DFT results

Experimentally, PbWO4 (I41/a) has a bulk modulus of 64 GPa (single crystal, high-pressure single-crystal X-ray diffraction).
Q: What does r²SCAN give for raspite (PbWO4) (P2_1/c)?
A: The hydrostatic bulk modulus is 56.4 GPa.